DFT results

Q: What does r2SCAN meta-GGA give for Sn₃PS₄F₃ in R3, no. 146?
A: The ordinary refractive index is 2.028 and the n (E ∥ c) is 2.198.

Task: estimate the r2SCAN meta-GGA result for HgAg₂SiTeS₃ in Cm, no. 8.
Answer: refractive index for light polarized at θ = 4° from z and φ = 180° from x 2.734, refractive index for polarisation parallel to the b-axis 2.737 and refractive index for light polarized at θ = 86° from z and φ = 0° from x 2.918

Task: estimate the r2SCAN meta-GGA result for La2O2(O2) in Amm2.
Answer: n (E ∥ a) 2.072, refractive index for polarisation parallel to the b-axis 2.042 and n (E ∥ c) 1.950

Task: estimate the r2SCAN meta-GGA result for WCa₂SrN₄ in Pmn2₁, no. 31.
Answer: n (E ∥ a) 2.161, refractive index for polarisation parallel to the b-axis 2.138 and n (E ∥ c) 2.166

Task: estimate the r2SCAN and r2SCAN+rVV10 result for BiMgSr₂Sb in Cmc2₁, no. 36.
Answer: n (E ∥ a) 3.029, refractive index for polarisation parallel to the b-axis 2.966 and n (E ∥ c) 3.000

Q: What does r2SCAN and r2SCAN+rVV10 give for ordered Mg₀.₄Hg₀.₂Zn₀.₄Se in I4̄m2, no. 119?
A: The ordinary refractive index is 2.485 and the n (E ∥ c) is 2.401.

Q: What does r2SCAN and r2SCAN+rVV10 give for P2TeSe6 in R3?
A: The ordinary refractive index is 3.448 and the n (E ∥ c) is 2.662.

Task: estimate the r2SCAN meta-GGA result for 24R-SiC.
Answer: ordinary refractive index 2.557 and n (E ∥ c) 2.587
As measured, SiC (6-layer polytype, P63mc) has a refractive index of 2.65 (at 589.3 nm, in the basal plane). As measured, SiC (carborundum) has a refractive index of 2.69 (single crystal, at 589 nm, along c).